Calculations on Pd₃PtSr₂ (R-3m) ((10-10) in-plane biaxial strain of +1.6%) with PET-MAD-S 1.6 (machine-learned potential) yield a lowest optical phonon at the zone centre (negative if imaginary) of 78.38 cm⁻¹.

Calculations on PdNi2 (P-3m1) with EAM (force field) yield a lowest optical phonon at the zone centre (negative if imaginary) of 84.00 cm⁻¹.

With r²SCAN, we obtain for GaB₂P₂Sb (P3m1) (under 20 GPa pressure) a lowest optical phonon at the zone centre (negative if imaginary) of 81.94 cm⁻¹.

Calculations on Hg₃BeS₂Se₂ (Fmm2) ((001) in-plane biaxial strain of -1%) with HSE yield a lowest optical phonon at the zone centre (negative if imaginary) of 27.15 cm⁻¹.

With r²SCAN, we obtain for Mo₄Nb₃Ta (Pmmm) (uniaxial [010] strain of +1.6%, laterally clamped) a lowest optical phonon at the zone centre (negative if imaginary) of 91.84 cm⁻¹.

Calculations on coesite (silica) (C2/c) ((100) in-plane biaxial strain of +2.4%) with r²SCAN yield a lowest optical phonon at the zone centre (negative if imaginary) of 67.50 cm⁻¹, a mean electronic relative permittivity of 2.509 and a long-wavelength refractive index (mean over directions) of 1.584. Experimentally, unstrained SiO2 (amorphous) has an electronic permittivity of 2.13 (293 K, square of refractive index). Experimentally, unstrained SiO2 (coesite, C2/c) has a refractive index of 1.59 (mean of principal indices).

Calculations on BiSb₃P₄Se₄ (P1) (same cell size and shape as BiSb₃P₄S₄) with MACE-MPA-0+D3(BJ) (machine-learned potential) yield a lowest optical phonon at the zone centre (negative if imaginary) of 26.15 cm⁻¹.

Calculations on Zr₂YN₃ (P-3m1) with PET-OMat-S (machine-learned potential) yield a lowest optical phonon at the zone centre (negative if imaginary) of 137.2 cm⁻¹.

With r²SCAN, we obtain for W₂TaS₄ (C2/m) (same cell size and shape as VW₂S₄) a lowest optical phonon at the zone centre (negative if imaginary) of 116.3 cm⁻¹.

Calculations on GaRh₇ (Fm-3m) with PET-MAD-S 1.6 (machine-learned potential) yield a lowest optical phonon at the zone centre (negative if imaginary) of 88.30 cm⁻¹.

Calculations on Zn₇S₂Se₂Te₃ (R3m) with PET-OMat-S+D3(BJ) (machine-learned potential) yield a lowest optical phonon at the zone centre (negative if imaginary) of 24.28 cm⁻¹.

With r²SCAN, we obtain for BiPbCaBa (Pmmm) a lowest optical phonon at the zone centre (negative if imaginary) of 38.29 cm⁻¹.

Calculations on Mg3In2 (P-3m1) with GGA-PBEsol yield a lowest optical phonon at the zone centre (negative if imaginary) of 59.16 cm⁻¹.

With r²SCAN, we obtain for In4P3As (Pmm2) a lowest optical phonon at the zone centre (negative if imaginary) of 56.10 cm⁻¹, a mean lattice thermal conductivity at 300 K of 39.92 W/(m K) and a mean lattice thermal conductivity at 300 K with a single isotope of each element of 40.07 W/(m K).

With r²SCAN, we obtain for hexagonal iron(II) telluride (P6₃/mmc) (remark: doubtful) a lowest optical phonon at the zone centre (negative if imaginary) of 106.6 cm⁻¹.

With r²SCAN, we obtain for NbRh3 (Pm-3m) (-1.5% biaxial strain in the (110) plane) a lowest optical phonon at the zone centre (negative if imaginary) of 143.6 cm⁻¹.

Calculations on Bi₂RuNaO₆ (P2₁/c) with GGA-PBEsol (remark: not the ground state) yield a lowest optical phonon at the zone centre (negative if imaginary) of 59.19 cm⁻¹.

With MACE-MPA-0 (machine-learned potential), we obtain for CdCaSe₂ (P4/mmm) a lowest optical phonon at the zone centre (negative if imaginary) of 30.19 cm⁻¹.

With LDA, we obtain for 3R-cuprous aluminate ((10-10) in-plane biaxial strain of +1%) a lowest optical phonon at the zone centre (negative if imaginary) of 160.8 cm⁻¹, a mean electronic relative permittivity of 5.693 and a long-wavelength refractive index (mean over directions) of 2.386. In the lab, unstrained CuAlO2 (R-3m) shows an electronic permittivity of 5.1 (single crystal, in the basal plane, fit to refractive-index dispersion from interference fringes).

With GGA-PBEsol, we obtain for SbRhF₆ (R-3) a lowest optical phonon at the zone centre (negative if imaginary) of 102.5 cm⁻¹.

With PET-MAD-S 1.6 (machine-learned potential), we obtain for NaIF₂ (P6₃/mmc) a lowest optical phonon at the zone centre (negative if imaginary) of -51.82 cm⁻¹.

With GGA-PBEsol, we obtain for Zn₄BeSe₅ (I-4) a lowest optical phonon at the zone centre (negative if imaginary) of 79.51 cm⁻¹, a mean electronic relative permittivity of 7.104, a long-wavelength refractive index (mean over directions) of 2.665 and a birefringence (extraordinary less ordinary index) of 0.003.

With GFN1-xTB (tight binding), we obtain for lead diselenide (Pa-3) ((111) in-plane biaxial strain of +1.2%) a lowest optical phonon at the zone centre (negative if imaginary) of 37.25 cm⁻¹.

With r²SCAN, we obtain for ZnRhV (P4/nmm) ((001) in-plane biaxial strain of -1%) a lowest optical phonon at the zone centre (negative if imaginary) of 99.64 cm⁻¹.